When a vacancy of O next to interstitial H in anatase TiO2 (space group I41/amd) is calculated with HSE06 (remark: the atom fills the vacancy; shallow levels aren't counted), the minimum stable charge is 1 e.
When strontium substituting for lanthanum (Sr_La) in Al4NiLa2Ge2 (space group I4/mmm) (1 in 8) is calculated with HSE06, the electronic DOS in a window of about ±0.4 eV centered on the Fermi energy is 0.347 states/eV per atom.
We ran r2SCAN + spin-orbit coupling on gamma-nitrogen (N) and found that its band gap Eg including spin-orbit coupling (r2SCAN) is 7.50 eV. Experiment gives N2 (Pa-3) an optical gap of 8.5 eV (film, 6 K, VUV absorption).
When the tantalum–zinc anti-site defect pair in Ta2Zn3O8 (space group C2/c) (charge: 0) is calculated with r2SCAN (remark: ends as another defect, in which an exchanged atom lies far from the site that it was given), the energy required to interchange two atoms on nearby lattice sites is 2.39 eV.
When MgSb2O10P2 (space group P1) is calculated with r2SCAN, the single-crystal elastic constant C24 is 25.3 GPa, the single-crystal elastic constant C25 is 3.0 GPa, the single-crystal elastic constant C26 is 8.0 GPa, the single-crystal elastic constant C34 is 7.1 GPa, the single-crystal elastic constant C35 is 0.0 GPa and the single-crystal elastic constant C36 is 2.0 GPa.
We ran HSE06 on VCr3MgS8 (space group R3m) and found that its E_form is -1.0 eV per atom.
When Cu6OF11 (space group P1) is calculated with r2SCAN, the energy above hull (E_hull) is 40 meV/atom, the E_coh is 3.68 eV per atom and the crystallographic density Dx is 5.02 g/cm^3.
We ran r2SCAN on Cu2RuSc3 (space group Cmmm) and found that its 450 nm reflectance is 43 %, its 550 nm reflectance is 43 %, its 633 nm reflectance is 42 % and its 650 nm reflectance is 43 %.